Calculated properties

- Ta4SiB in P4/mcc: r²SCAN formation energy -0.64 eV per atom
- Zr2CP in P-3m1: GGA-PBEsol formation energy -1.02 eV per atom
- Gd2CuAgGe2 in Pmn21: r²SCAN formation energy -0.67 eV per atom
- GdPd2Ge2 in I4/mmm: r²SCAN formation energy -0.82 eV per atom
- ThSnOS2 in Cmcm: r2SCAN+rVV10 formation energy -2.22 eV per atom
- Sc2ZrTe3 in P63/mmc: r²SCAN formation energy -1.08 eV per atom
- Sc4Zr3As3 in P63mc: GGA-PBE formation energy -0.85 eV per atom
- KClO4 in P6222: GGA-PBE formation energy -0.63 eV per atom [lab value: KClO4 (Pnma): formation enthalpy -433 kJ/mol (298 K)]
- BaLaO(BO3) in P-6m2: r²SCAN formation energy -3.27 eV per atom
- UOs in Pm-3m: r²SCAN formation energy -0.03 eV per atom
- P in P6/mmm: GGA-PBE formation energy 0.44 eV per atom [lab value: P (red): formation enthalpy -17.6 kJ/mol (298.15 K)]
- LiGaAl in P63/mmc: r²SCAN formation energy -0.17 eV per atom
- Sr3GeO5 in I4cm: r²SCAN formation energy -2.77 eV per atom
- Y2GaSc9N12 in C2/m: GGA-PBEsol (remark: doubtful: it includes the strain energy of another functional's geometry) formation energy -1.84 eV per atom
- CaCuP in P63/mmc: r2SCAN+rVV10 formation energy -1.00 eV per atom
- CsPbI3 in Pm-3m: GGA-PBEsol formation energy -1.18 eV per atom [lab value: CsPbI3 (Pnma): formation enthalpy -538.9 kJ/mol (solution calorimetry in DMSO)]
- Na2PdCl5 in P-1: r²SCAN formation energy -1.34 eV per atom
- CdMnV2O6 in Pmma: PBE+U formation energy -2.21 eV per atom
- Sc2Ni2B3C2 in I4/mmm: r²SCAN formation energy -0.59 eV per atom
- Na3YLu2S6 in C2/m: GGA-PBEsol formation energy -1.86 eV per atom
- TaW2MoC4 in Pmm2: SevenNet-0 (machine-learned potential) formation energy -0.14 eV per atom
- HfZrC2 in R-3m: SevenNet-0 (machine-learned potential) formation energy -0.93 eV per atom
- PtCu2Zn in P4/mmm: r²SCAN formation energy -0.33 eV per atom
- NbW3Se2S2Te4 in Pm: PET-OMat-S (machine-learned potential) (remark: doubtful: it includes the strain energy of another functional's geometry) formation energy -0.41 eV per atom
- CaAuZnP2 in P3m1: GGA-PBEsol formation energy -0.56 eV per atom
- Ca(IO3)2 in P21: GGA-PBE formation energy -1.03 eV per atom [lab value: Ca(IO3)2 (monoclinic, P21/c): formation enthalpy -1008 kJ/mol]
- BeIn2O4 in I4/mmm: HSE formation energy -1.50 eV per atom
- SrPd3Cu2 in P6/mmm: GGA-PBEsol formation energy -0.35 eV per atom
- SrSnS3 in Pnma: r2SCAN+rVV10 formation energy -1.34 eV per atom
- BaCuSb in P63/mmc: r²SCAN formation energy -0.84 eV per atom
- ZnSiO3 in C2/m: r²SCAN (remark: doubtful: it includes the strain energy of another functional's geometry) formation energy -2.32 eV per atom [lab value: ZnSiO3 (phase not stated): formation enthalpy -306.95 kcal/mol (298 K)]
- Be4Al5Mo3O16 in Pm: r²SCAN formation energy -2.77 eV per atom